In the laboratory, Cs3Sb2Cl9 (P321, 14 atoms per cell, diffraction) shows a unit cell volume of 471.5 Å³.